{"formula": "PrAlGe (I41md, Z = 4, 295 K, powder X-ray diffraction)", "source": "measured", "cell volume": "264.1 Å³, or 22.01 Å³ per atom"}
{"formula": "CoSn2 (C16 (CuAl2 type), I4/mcm, 12 atoms per cell, X-ray diffraction)", "source": "measured", "cell volume": "220.6 Å³, or 18.38 Å³ per atom"}
{"formula": "H8C2BrN (C2/c, Z = 8, diffraction)", "source": "measured", "cell volume": "1011 Å³, or 10.53 Å³ per atom"}
{"formula": "Gd2CoSi2 (C2/m, 20 atoms per cell, diffraction)", "source": "measured", "cell volume": "387 Å³, or 19.35 Å³ per atom"}
{"formula": "H12C4N2O9 (Pnma, 108 atoms per cell, diffraction)", "source": "measured", "cell volume": "954.9 Å³, or 8.84 Å³ per atom"}
{"formula": "RbTiAsO5 (Pna21, 64 atoms per cell, 10 K, diffraction)", "source": "measured", "cell volume": "945.9 Å³, or 14.78 Å³ per atom"}
{"formula": "H5C3N2ClO (P21/c, 48 atoms per cell, 173 K, diffraction)", "source": "measured", "cell volume": "503 Å³, or 10.48 Å³ per atom"}
{"formula": "LiH4C5SNO3 (P-1, Z = 4, 293 K, diffraction)", "source": "measured", "cell volume": "658.3 Å³, or 10.97 Å³ per atom"}
{"formula": "FeIn2S4 (spinel, Fd-3m, Z = 8)", "source": "measured", "cell volume": "1190 Å³, or 21.26 Å³ per atom"}
{"formula": "SrCaSn (Pnma, 12 atoms per cell, diffraction)", "source": "measured", "cell volume": "421.5 Å³, or 35.12 Å³ per atom"}
{"formula": "Tl4P4O12 (P-421c, 40 atoms per cell)", "source": "measured", "cell volume": "646.3 Å³, or 16.16 Å³ per atom"}
{"formula": "LiOsO3 (centrosymmetric R-3c, R-3c, hexagonal axes, Z = 6, 300 K, neutron diffraction)", "source": "measured", "cell volume": "294.4 Å³, or 9.81 Å³ per atom"}
{"formula": "ZnGeN2 (Pna21, Z = 4, diffraction)", "source": "measured", "cell volume": "182.5 Å³, or 11.40 Å³ per atom"}
{"formula": "CaAs2O6 (P-31m, Z = 1, powder X-ray diffraction)", "source": "measured", "cell volume": "102.5 Å³, or 11.39 Å³ per atom"}
{"formula": "KB6H2OF6 (P21/c, 64 atoms per cell, 110 K, diffraction)", "source": "measured", "cell volume": "735.8 Å³, or 11.50 Å³ per atom"}
{"formula": "LiNbO3 (R3c, hexagonal axes, 30 atoms per cell, 293 K, diffraction)", "source": "measured", "cell volume": "318.7 Å³, or 10.62 Å³ per atom"}
{"formula": "NiSe2 (Pa-3, Z = 4)", "source": "measured", "cell volume": "212 Å³, or 17.67 Å³ per atom"}
{"formula": "Tl5Te3 (I4/mcm, Z = 4, diffraction)", "source": "measured", "cell volume": "1004 Å³, or 31.37 Å³ per atom"}
{"formula": "FeSe (PbO type, tetragonal, P4/nmm, Z = 2, X-ray powder diffraction)", "source": "measured", "cell volume": "78.55 Å³, or 19.64 Å³ per atom"}
{"formula": "Li3CaMnN3 (R-3, hexagonal axes, Z = 6, single crystal, 295 K, single-crystal X-ray diffraction)", "source": "measured", "cell volume": "530.4 Å³, or 11.05 Å³ per atom"}
{"formula": "SbS2NCl6 (Immm, 20 atoms per cell, diffraction)", "source": "measured", "cell volume": "524.4 Å³, or 26.22 Å³ per atom"}
{"formula": "MgAl2O4 (spinel, Fd-3m, Z = 8, in two-phase Mg/Al oxide calcined at 1173 K, powder XRD)", "source": "measured", "cell volume": "528.7 Å³, or 9.44 Å³ per atom"}
{"formula": "Li2MoO4 (R-3, hexagonal axes, 126 atoms per cell)", "source": "measured", "cell volume": "1704 Å³, or 13.53 Å³ per atom"}
{"formula": "Ho5Pd2In4 (Pbam, Z = 2, 295 K, powder XRD)", "source": "measured", "cell volume": "519.7 Å³, or 23.62 Å³ per atom"}